Computed values

When BaSrAt4 in Pm is calculated with r2SCAN+rVV10, the mass density is 6.14 g/cm³ and the E_compound − E_competing phases is 22 meV atom⁻¹. When NiZr2S4 in R-3m is calculated with r2SCAN+rVV10, the mass density is 4.28 g/cm³, the E_compound − E_competing phases is 81 meV atom⁻¹, the cohesive energy (E_coh) is 5.67 eV atom⁻¹ and the density of states at the Fermi energy is 0.08 per eV per atom. When FeV2O6 in Pnnm is calculated with r2SCAN meta-GGA, the mass density is 4.69 g/cm³, the E_compound − E_competing phases is 49 meV atom⁻¹, the cohesive energy (E_coh) is 5.72 eV atom⁻¹ and the density of states at the Fermi energy is 0.38 per eV per atom. When K2Pd3O4 in R-3m is calculated with r2SCAN meta-GGA, the mass density is 4.77 g/cm³, the E_compound − E_competing phases is 77 meV atom⁻¹ and the cohesive energy (E_coh) is 3.70 eV atom⁻¹. When V2SBr4 in C2/c is calculated with r2SCAN+U+rVV10, the mass density is 3.71 g/cm³ and the E_compound − E_competing phases is 86 meV atom⁻¹. We ran r2SCAN+rVV10 on Sr2CuTeO6 in I4/m and found that its mass density is 6.19 g/cm³, its E_compound − E_competing phases is -21 meV atom⁻¹ and its cohesive energy (E_coh) is 4.86 eV atom⁻¹. We ran r2SCAN meta-GGA on Ca4Pd7Ge6 in I4/mmm and found that its mass density is 6.81 g/cm³, its E_compound − E_competing phases is 52 meV atom⁻¹, its cohesive energy (E_coh) is 4.27 eV atom⁻¹ and its density of states at the Fermi energy is 0.51 per eV per atom. When zircon-type YVO4 is calculated with GGA-PBEsol, the mass density is 4.290 g/cm³, the average nearest-neighbor distance is 1.806 Å, the cell length a is 7.108 Å, the c is 6.246 Å and the mean interatomic distance between yttrium and its 8 nearest neighbouring atoms is 2.353 Å. When it is measured, the density is 4.23 g/cm³ (zircon, single crystal) and a = 7.1, c = 6.27 Å (X-ray diffraction).